r²SCAN+rVV10 gives a Na(110)/Nb2B3(111) junction an interfacial work of separation of 1.31 J/m², a minimum interfacial distance of 2.62 Å and a work function difference (Na minus Nb2B3) of -1.36 eV.

DFT-r2SCAN gives a (110)-oriented surface of CrTa12O33 in No. 5 (ISPIN = 1) a specific surface energy of 1.06 J/m².

DFT-HSE06 predicts that hexagonal VB2 (uniaxial strain ε = +1.5% along [0001]) has a lowest ω_opt(Γ) (< 0 if imaginary) of 484.4 cm^-1.

DFT-HSE06 gives cubic double perovskite Sr2AlTaO6 (external pressure of 10 GPa) a theoretical band-gap energy of 5.28 eV.

DFT-r2SCAN gives La3Au2Ga9 in No. 71 an unscreened plasma frequency of 3.83 eV, a root mean square (RMS) electron velocity on the Fermi surface of 5.51 ×10⁵ m/s, a resistivity–mean free path product (ρλ) of 20.6 ×10⁻¹⁶ Ω m², a minimum plasma frequency of 3.29 eV, a Drude plasma energy (maximum over directions) of 4.12 eV and a figure of merit ρλ along the optimal transport axis of 17.9 ×10⁻¹⁶ Ω m².

DFT-r2SCAN predicts that Sc3MgNi8 in No. 160 has a CIE L* of 81, an a* (CIELAB colour) of 3, a yellowness (b*) of 5 and a CIELAB chroma C* of 5.

r²SCAN with HSE06 band edges gives a sulfur-site vacancy (V_S) in Sm2Ti2O5S2 in No. 139 (at the defect's most favorable μ limit) (remark: further charges may be stable) a formation energy with the Fermi level at midgap of -0.14 eV.

DFT-r2SCAN gives Lu2GeO5 in P21/c (at 300 K) a phonon thermal conductivity of 3.2 W/mK, an isotopically pure lattice thermal conductivity of 3.2 W/mK, a lattice thermal conductivity κ_L for 100 nm grains of 2.2 W/mK, a phonon thermal diffusivity D_ph of 1.3 mm²/s, a volumetric heat capacity at constant volume of 2.48 MJ/(m³ K) and a heat-capacity-weighted phonon–phonon linewidth in per cent of frequency of 2.4.

DFT-r2SCAN predicts that Hf5In2 in No. 12 has a CIE L* of 77, an a* (CIELAB colour) of 1, a yellowness (b*) of 2 and a CIELAB chroma C* of 2.

TPSS gives Al2Ga2SbAs3 in No. 25 (remark: doubtful: it includes the strain energy of another functional's geometry) an E_form of -0.32 eV per atom.

r²SCAN+U+rVV10 predicts that Co2FeO4 in C2/c has a rigidity modulus of 63 GPa.

DFT-r2SCAN predicts that AlN has a lowest ω_opt(Γ) (< 0 if imaginary) of 249.4 cm^-1, an orientation-averaged phonon thermal conductivity at room temperature of 329.8 W/mK, a lattice thermal conductivity perpendicular to the c axis at room temperature of 342.0 W/mK, a c-axis κ_lat at room temperature of 305.4 W/mK and an isotopically pure lattice thermal conductivity κ_pure at room temperature, averaged over x, y and z of 330.2 W/mK. As measured, it has a thermal conductivity of 285 W/(m K) (295 K), a thermal conductivity of 2.85 W/(cm K) (2H) and a thermal conductivity of 180 W/(m K) (wurtzite, ceramic).

r²SCAN with HSE06 band edges predicts that Co on Sn's site in inverse spinel Zn2SnO4 in Imma has a ZPL for capture of a valence-band hole (initial charge state -1) of 1.67 eV, a lattice reorganization energy λ (h⁺ capture, initial q = -1) of 0.55 eV, a mean energy of the phonons coupled to hole capture by a centre of charge -1 of 57 meV, a Huang–Rhys factor (lower bound) for hole capture in the -1 charge state of 9.6, a classical NMP hole-capture barrier (initial charge state -1) of 0.57 eV and an emission peak energy for radiative hole capture in charge state -1 of 1.12 eV.

DFT-r2SCAN predicts that Yb2AlSi2 in P4/mbm has a ρλ figure of merit along the worst transport axis of 19.1 ×10⁻¹⁶ Ω m².

DFT-r2SCAN gives alpha-Bi2Ti4O11 a B/G ratio of 1.85, a P-wave velocity V_P of 5.88 km s⁻¹, a shear sound velocity of 3.29 km s⁻¹, a mean sound velocity v_m of 3.67 km s⁻¹, a θ_D of 473 K and a glass limit of κ_lat of 1.3 W/mK.

DFT-r2SCAN gives ScZr in Pmmn an average QTAIM charge of Sc of 1.00 e and an average QTAIM charge of Zr of -1.00 e.

GW (G0W0@r²SCAN) gives HgIn2S4 in Fd-3m a theoretical minimum vertical gap between the valence and conduction bands of 1.74 eV, a renormalisation factor Z at the valence-band maximum of 0.75, a quasiparticle weight at the conduction band minimum of 0.79, a theoretical band gap in the presence of spin-orbit coupling of 1.49 eV and a theoretical E_g^dir (with SOC) of 1.71 eV. Experiment gives HgIn2S4 (Fd-3m) a smallest direct gap of 1.75 eV (optical reflection) and a band gap of 2.0 eV (spinel, 300 K, direct, optical).

DFT-HSE06 predicts that Sr3NiScO6 in C2/c has a largest absolute integrated magnetization in any Ni atomic sphere of 0.88 μ_B.

DFT-PBEsol gives Cd4Sn4PNAs6 in P1 a theoretical density of 5.731 g/cm^3, an average nearest-neighbor distance ⟨d_NN⟩ of 2.449 Å, a cell length a of 7.097 Å, a lattice parameter b of 7.204 Å and a c of 8.440 Å.

DFT-r2SCAN predicts that Ta5Ga2Al in I4/mcm has an interband ε_2 at 0.5 eV of 77, an interband ε_2 at 0.75 eV of 48, an interband ε_2 at 1 eV of 31, an interband ε_2 at 1.25 eV of 25, an interband ε_2 at 1.5 eV of 26 and an interband ε_2 at 2 eV of 21.

DFT-PBEsol gives In3Al2P4Sb in No. 160 a density of states N(E) averaged over approximately E_F ± 0.2 eV of 0.081 states/eV per atom.

HSE06+SOC gives negative charge carriers (e⁻) in Sr4Bi2O in No. 11 a Seebeck coefficient S at T = 900 K and doping concentration 1e+18 cm⁻³ of -111 uV/K, a Seebeck coefficient S at T = 900 K and doping concentration 1e+19 cm⁻³ of -148 uV/K and a Seebeck coefficient S at T = 900 K and doping concentration 1e+20 cm⁻³ of -97 uV/K.

r²SCAN+U predicts that BiMnWO6 in No. 9 has a theoretical minimum vertical gap between the valence and conduction bands of 1.51 eV and a theoretical band gap in the presence of spin-orbit coupling of 1.42 eV.

DFT-r2SCAN gives the (100) surface of SrPdF4 in I4/mcm (ending in 2 F over SrPd) a scalar surface stress ½ Tr f (positive if tensile) of 0.2 N/m.